- Ca2ScSbO6 (space group R3): r2SCAN, harmonic upper edge divided by lower edge of the lowest-frequency gap in the r2SCAN phonon spectrum (set to 1 without a gap) 1.08, E$_{ZPE}$ (r2SCAN) 64.5 meV atom⁻¹, S$_{vib}$(298 K, r2SCAN) 194 J/(mol K)
- Cs8Hf4AsF21 (space group P3m1): r2SCAN, harmonic upper edge divided by lower edge of the lowest-frequency gap in the r2SCAN phonon spectrum (set to 1 without a gap) 1.03, E$_{ZPE}$ (r2SCAN) 36.0 meV atom⁻¹, S$_{vib}$(298 K, r2SCAN) 1285 J/(mol K)
- Ir$_{2}$RbP$_{2}$ (space group I4/mmm, no. 139), element: Ir: r2SCAN, harmonic upper edge divided by lower edge of the lowest-frequency gap in the r2SCAN phonon spectrum (set to 1 without a gap) 1.66, E$_{ZPE}$ (r2SCAN) 37.1 meV atom⁻¹, S$_{vib}$(298 K, r2SCAN) 163.5 J/(mol K), average vibrational frequency of Ir (r2SCAN) 139 cm⁻¹, r²SCAN average force constant of iridium 284 N/m, single-axis r.m.s. atomic displacement √⟨u²⟩ of Ir at T = 0 K (r2SCAN meta-GGA) 0.0294 Å
- CuTe (space group F$\bar{4}$3m, no. 216): r2SCAN+rVV10, harmonic upper edge divided by lower edge of the lowest-frequency gap in the r2SCAN phonon spectrum (set to 1 without a gap) 1.27, E$_{ZPE}$ (r2SCAN) 23.8 meV atom⁻¹, S$_{vib}$(298 K, r2SCAN) 84.0 J/(mol K) [measured: CuTe (Pmmn): standard entropy 85.5 J/(mol K) (298 K, EMF cells at 300-420 K)]
- Bi$_{2}$ZnSrK$_{2}$ (space group R$\bar{3}$m, no. 166), element: Sr: r2SCAN, harmonic upper edge divided by lower edge of the lowest-frequency gap in the r2SCAN phonon spectrum (set to 1 without a gap) 1.72, E$_{ZPE}$ (r2SCAN) 16.2 meV atom⁻¹, S$_{vib}$(298 K, r2SCAN) 304.8 J/(mol K), average vibrational frequency of Sr (r2SCAN) 75 cm⁻¹, r²SCAN average force constant of strontium 32 N/m, single-axis r.m.s. atomic displacement √⟨u²⟩ of Sr at T = 0 K (r2SCAN meta-GGA) 0.0539 Å
- cubic Rb2TiF6 (space group Fm-3m): r2SCAN+rVV10, harmonic upper edge divided by lower edge of the lowest-frequency gap in the r2SCAN phonon spectrum (set to 1 without a gap) 1.14, E$_{ZPE}$ (r2SCAN) 45.4 meV atom⁻¹, S$_{vib}$(298 K, r2SCAN) 280.8 J/(mol K), harmonic vibrational heat capacity at 298 K calculated with r2SCAN 192.6 J/(mol K)
- PbGeO$_{3}$ (space group R$\bar{3}$, no. 148): r2SCAN+rVV10, harmonic upper edge divided by lower edge of the lowest-frequency gap in the r2SCAN phonon spectrum (set to 1 without a gap) 1.07, E$_{ZPE}$ (r2SCAN) 67.1 meV atom⁻¹, S$_{vib}$(298 K, r2SCAN) 106.5 J/(mol K)
- Al$_{2}$ZnHf (space group P4/mmm, no. 123): r2SCAN, harmonic upper edge divided by lower edge of the lowest-frequency gap in the r2SCAN phonon spectrum (set to 1 without a gap) 1, E$_{ZPE}$ (r2SCAN) 38.2 meV atom⁻¹, S$_{vib}$(298 K, r2SCAN) 114.4 J/(mol K)
- half-Heusler FeNbSb, element: Sb: r2SCAN, harmonic upper edge divided by lower edge of the lowest-frequency gap in the r2SCAN phonon spectrum (set to 1 without a gap) 1, E$_{ZPE}$ (r2SCAN) 38.2 meV atom⁻¹, S$_{vib}$(298 K, r2SCAN) 84.0 J/(mol K), harmonic vibrational heat capacity at 298 K calculated with r2SCAN 68.4 J/(mol K), average vibrational frequency of Sb (r2SCAN) 168 cm⁻¹, single-axis r.m.s. atomic displacement √⟨u²⟩ of Sb at T = 298 K (r2SCAN meta-GGA) 0.059 Å
- LiKO (space group P6$_{3}$/mmc, no. 194): r2SCAN, harmonic upper edge divided by lower edge of the lowest-frequency gap in the r2SCAN phonon spectrum (set to 1 without a gap) 1.05, E$_{ZPE}$ (r2SCAN) 52.2 meV atom⁻¹, S$_{vib}$(298 K, r2SCAN) 71.1 J/(mol K)
- CdAgI$_{3}$ (space group Cc, no. 9), element: Ag: r2SCAN, harmonic upper edge divided by lower edge of the lowest-frequency gap in the r2SCAN phonon spectrum (set to 1 without a gap) 1.46, E$_{ZPE}$ (r2SCAN) 14.2 meV atom⁻¹, S$_{vib}$(298 K, r2SCAN) 278.5 J/(mol K), average vibrational frequency of Ag (r2SCAN) 63 cm⁻¹, r²SCAN average force constant of silver 35 N/m, single-axis r.m.s. atomic displacement √⟨u²⟩ of Ag at T = 0 K (r2SCAN meta-GGA) 0.0627 Å
- BiAgK$_{2}$ (space group Cmcm, no. 63), element: Ag: r2SCAN+rVV10, harmonic upper edge divided by lower edge of the lowest-frequency gap in the r2SCAN phonon spectrum (set to 1 without a gap) 1, E$_{ZPE}$ (r2SCAN) 15.9 meV atom⁻¹, S$_{vib}$(298 K, r2SCAN) 201.2 J/(mol K), average vibrational frequency of Ag (r2SCAN) 77 cm⁻¹, r²SCAN average force constant of silver 53 N/m, single-axis r.m.s. atomic displacement √⟨u²⟩ of Ag at T = 0 K (r2SCAN meta-GGA) 0.0534 Å